Calculated properties

Compound; Space group; Case; measured; Method; Remark; Magnetic moment per atom [μB/atom]
tetragonal ZrCr2; I41/amd, #141; -; -; DFT (r2SCAN); -; 0.0
hexagonal UNiGa; P-62m, #189; -; saturation moment per atom 0.433 μB (single crystal, along c); DFT-PBEsol; -; 0.6
orthorhombic CdNiF4; Cmmm, #65; -; -; LDA+U; -; 0.3
SrCrF6; Fm-3m; -; -; r²SCAN+U; -; 0.2
tetragonal V3Cr2Mn; P4/mmm, #123; -; -; DFT (r2SCAN); -; 0.2
tetragonal LiTlCd2Te4; I-42m, #121; -; -; r²SCAN+rVV10; -; 0.0
Ni4Pt3; Imm2; -; -; DFT-PBEsol; -; 0.5
NiRh6Cu; C2/m; -; -; DFT (r2SCAN); -; 0.3
orthorhombic perovskite neodymium indium oxide; -; -; -; hybrid DFT (HSE06); 4f moments left out; 0.0
L12 yttrium trialuminide; -; -; -; DFT (r2SCAN); -; 0.0
orthorhombic Fe5Rh6Cu; Cmmm, #65; -; -; DFT (r2SCAN); -; 1.9
FeCo2Ga; Fm-3m; +1.5% uniaxial strain along [111]; unstrained FeCo2Ga (Fm-3m): saturation moment per atom 1.26 μB; DFT (r2SCAN); -; 1.3
trigonal LiTi3Te6; P-31m, #162; -; -; DFT (LDA); -; 0.0
orthorhombic V2O5 (vanadia); Pnma, #62; -; -; r²SCAN+rVV10; -; 0.0
trigonal MnBr2 (manganese dibromide); P-3m1, #164; -; -; BEEF-vdW; in its own antiferromagnetic order; 0.0
orthorhombic Ta2MoN5; Pma2, #28; -; -; DFT (r2SCAN); -; 0.0